Calculated properties

| crystal | symmetry | system | theory | atomic volume [Å^3/atom] | expt. |
|---|---|---|---|---|---|
| rhombohedral Sn2Rh4Mn | R-3m | - | r²SCAN | 16.6 | - |
| cubic V4GaS8 | F-43m | - | r²SCAN | 17.6 | volume 17.34 Å³/atom (diffraction) |
| orthorhombic Sn2Mo | Fddd | - | SevenNet-0 (machine-learned potential) | 21.5 | - |
| monoclinic BaRb2P2O6 | C2/m | - | r²SCAN | 18.0 | - |
| MnP-type CrAs | - | - | optB88-vdW | 15.8 | volume 15.57 Å³/atom (diffraction) |
| tetragonal Zn4NiZr5 | P4/mmm | - | PBEsol | 17.4 | - |
| monoclinic HfAl2Te5 | C2/m | - | r²SCAN+rVV10 | 32.2 | - |
| orthorhombic SrPAs | Cmcm | - | PBEsol | 23.2 | - |
| Pd4Se | P-421c | -2% biaxial strain in the (001) plane | r²SCAN | 15.7 | - |
| UGeO4 | I41/a | - | r²SCAN+U | 12.2 | volume 12.09 Å³/atom (diffraction) |
| TiRuRhPt | Pmmm | - | r²SCAN | 14.2 | - |
| hexagonal Ni6Ge2B | P-62m | - | r²SCAN | 10.6 | - |
| BiAuOSe | Cmme | - | PBEsol | 19.1 | - |
| rhombohedral In2Mg15La2 | R-3m | - | r²SCAN | 24.5 | - |
| orthorhombic Ga2SrBaCl10 | Imm2 | - | r²SCAN | 26.1 | - |
| HfNb2N | P4/nmm | - | r²SCAN | 15.1 | - |